DFT results

Calculations on a neutral Sn-on-Ge antisite (next to 3 Si) in Sn2Si3C2Ge3 [Cm] (30-atom supercell) with LDA yield an avg. 1NN radial relaxation around the defect (+ outward, − inward) of 0.151 Å and a greatest distance moved by any host atom of 0.151 Å.
With GGA-PBE, we obtain for Cu7S8 [R-3m] a mass density of 4.47 g/cc, an energy above the lowest-energy combination of other phases of 16 meV per atom, an atomisation energy per atom of 3.45 eV/atom and a total density of states (TDOS) at EF of 0.33 per eV per atom.
With r2SCAN+rVV10, we obtain for CIPS [P31c] a volume of 21.0 Å³ per atom.
With r²SCAN, we obtain for Y2ON [R-3m] a net magnetization of 0.00 μ_B/atom.
With r²SCAN, we obtain for BaSrNi4P4 [P4/mmm] a bandwidth of hyperbolic dispersion of 0.00 eV, a C*ab of 10, a CIELAB lightness of 66, a colour coordinate a* of 7, a b* value of 7 and a minimum ħω_p over polarizations of 2.94 eV.
Calculations on zinc-blende cadmium sulphide [F-43m] with r²SCAN yield a formation energy of -0.81 eV/atom. In experiments on it, the formation enthalpy is -147.6 kJ/mol (powder, 298 K, oxide melt drop solution calorimetry).
With PBE force theorem, we obtain for Fe7Sn [Im-3m] (transition: Curie) a force-theorem Weiss temperature of 1901 K, a width of the magnon spectrum from force-theorem calculations of 760 meV and a magnon stiffness calculated with the force theorem of 336 meV Å².
Calculations on AlCu2Ni [F-43m] with LDA yield an electronic DOS in a window of about ±0.2 eV centered on the Fermi energy of 0.394 states/eV per atom and an avg. Fermi velocity vF of 8.216 10⁵ m/s.